Computed values

Compound	Space group	Case	experimental value	Method	Remark	Result
(In₀.₂₅Sc₀.₇₅)₂O₃	Ia3̄	chemically disordered alloy	-	r²SCAN	-	volume per atom 12.2 Å3/atom
Dy₅S₇	C2/m	-	density 6.35 g/cm³	r2SCAN+rVV10	-	crystal density 6.40 g/cm³; ΔE vs. competing phases 2 meV per atom; density of states at the Fermi level 0.11 per eV per atom
Ti6ZnIn5	Cmmm	-	-	r²SCAN	-	volume per atom 18.6 Å3/atom
MgPtAl	Pnma	-	-	r²SCAN	-	R(450 nm) 60 %; R(550 nm) 70 %; R(633 nm) 74 %; R(650 nm) 74 %
BaIn₂Pd₄	I4/mcm	-	-	r²SCAN	-	nearest-neighbour bond length d(Pd–In) 2.78 angstrom; nearest-neighbour bond length d(Ba–Pd) 3.27 angstrom
MgMoTi₂ (110)	P4/mmm	9.1 Å slab	-	optPBE-vdW	-	theoretical Eg 0.00 eV
HMoO₉S₂	P2₁/c	-	-	r2SCAN+U+rVV10	-	nearest-neighbour bond length d(H–O) 1.02 angstrom; nearest-neighbour bond length d(S–O) 1.42 angstrom; nearest-neighbour bond length d(Mo–O) 1.64 angstrom
Nb₂V₅W₄	P1̄	-	-	r²SCAN	-	principal EFG component Vzz at the Nb site -4.31 ×10²¹ V/m²; niobium electric field gradient (EFG) asymmetry parameter 0.84; absolute value of eQV_zz/h at the niobium nucleus 33.3 MHz; max. NQR freq. (Nb) 5.22 MHz
HfMo₄	C2/m	-	-	r²SCAN	-	interband contribution to ε2 at 3 eV 22; interband contribution to ε2 at 5 eV 15
Ga₂Mg₃Se₆	R3	electron transport	-	r2SCAN + spin-orbit coupling	-	S at carrier concentration 1e+18 cm⁻³ and T = 900 K -473 μV K⁻¹; S at carrier concentration 1e+19 cm⁻³ and T = 900 K -280 μV K⁻¹; S at carrier concentration 1e+20 cm⁻³ and T = 900 K -116 μV K⁻¹
GeO₄Sr₂	Fddd	T = 300 K	-	r²SCAN	-	frequency below which phonons contribute 50% of κL 57 cm^-1; frequency below which phonons contribute 90% of κL 128 cm^-1
Sr2AgCl6	P21/c	-	-	HSE06	-	highest Ag on-site moment magnitude within atom-centered spheres 0.41 μ_B; highest Cl on-site moment magnitude within atom-centered spheres 0.13 μ_B
Ba₄CuO₁₂Re₂	C2/m	-	-	r2SCAN+U	-	mean local plus induced spin moment per Cu atom 1 μ_B
CdHg₅Te₆	P3m1	-	-	MVS	-	theoretical direct gap Eg,dir 1.083 eV
Cu2MoSe4	P-42m	Mo on Se's site	-	r2SCAN+rVV10 with HSE06 band edges	-	(-1/0) level relative to the valence band maximum 1.18 eV; (-1/0) level's depth below the conduction band minimum 0.18 eV
Al₅La₂Ni₄	Fmmm	-	-	r²SCAN	-	reflectance dip wavelength 670 nm; reflectivity at the bottom of the spectral dip 49 %
Ge4Se3S	P-1	-	GeS0.25Se0.75 (alloy, Pnma): band gap 1.27 eV (nanostructure, diffuse reflectance)	HSE06, with r2SCAN's spin-orbit correction	-	theoretical absorber band gap in the cell 1.44 eV
Li₄Pu₃S₈Y	R3̄m	-	-	r²SCAN	-	principal EFG component Vzz at the Y site 1.13 ×10²¹ V/m²; yttrium electric field gradient (EFG) asymmetry parameter 0.00
SnS	Cmc21	-	-	r2SCAN + spin-orbit coupling	-	intrinsic carrier concentration ni at T = 600 K 6.8e+14 cm⁻³; intrinsic carrier concentration ni at T = 900 K 5.5e+16 cm⁻³
In₃Li₁₃	Fd3̄m	-	-	r²SCAN	-	R(450 nm) 53 %; R(550 nm) 65 %; R(633 nm) 83 %; R(650 nm) 84 %
Bi₅Ga₃In₂	I4̄m2	-	-	r²SCAN	-	E_f -0.03 eV atom⁻¹
PtPdGe4	P4/mmm	on the lattice of PtPdSn4	-	PET-OMAD-S (machine-learned potential)	-	lowest zone-center optical phonon frequency (negative if imaginary) 35.10 cm^-1
Ca₅Ga₂Sn₅	C2/m	-	-	r²SCAN	-	Ca 3d partial density of states at the Fermi level per eV per Ca atom 0.33; Ga 4s partial density of states at the Fermi level per eV per Ga atom 0.14; Ga 4p partial density of states at the Fermi level per eV per Ga atom 0.41; Sn 5s partial density of states at the Fermi level per eV per Sn atom 0.039; Sn 5p partial density of states at the Fermi level per eV per Sn atom 0.37
Au₂CoMo₂Te₅	P2₁/m	-	-	r2SCAN+rVV10	the magnetic order is undecided	net spin moment 0.08 Bohr magnetons per atom
a-S-Te-As (20 at.% Te and 7 at.% As, balance S)	-	-	-	r2SCAN+rVV10	a learned potential made the glass	volumetric mass density 3.17 g/cm³
Ag₄Y	I4/m	-	-	r²SCAN	-	E_f -0.21 eV atom⁻¹
NiSiZr	Pnma	-	-	r²SCAN	-	occupation n_4d per Zr atom 3.2; occupied Zr 4d band centre relative to EF -2.51 eV; occupation n_3d per Ni atom 8.8; occupied Ni 3d band centre relative to EF -2.44 eV; occupation n_3p per Si atom 3.2; occupied Si 3p band centre relative to EF -3.45 eV
MgPdF6	R-3	at 300 K	-	r²SCAN	-	frequency below which phonons contribute 50% of κL 67 cm^-1; frequency below which phonons contribute 90% of κL 153 cm^-1
BaGd2Sc2O7	P42/mnm	-	-	r²SCAN	-	nearest-neighbour bond length d(Sc–O) 2.05 angstrom; nearest-neighbour bond length d(Gd–O) 2.20 angstrom; nearest-neighbour bond length d(Ba–O) 2.72 angstrom
C₂RhSTi₄	P6̄m2	-	-	r²SCAN	-	principal EFG component Vzz at the Rh site 15.6 ×10²¹ V/m²; rhodium electric field gradient (EFG) asymmetry parameter 0.00; principal EFG component Vzz at the C site 0.30 ×10²¹ V/m²; carbon electric field gradient (EFG) asymmetry parameter 0.00; principal EFG component Vzz at the S site 2.90 ×10²¹ V/m²; sulfur electric field gradient (EFG) asymmetry parameter 0.00
CdK₂O₄Pb	I4̄2m	-	-	r²SCAN	-	conduction-band effective mass 0.40 m_e
Se₄Te₂W₃	P6̄m2	N_Te	-	r2SCAN+rVV10 with HSE06 band edges	-	number of unpaired electrons (q = 0) 1; number of unpaired electrons (q = -1) 0.00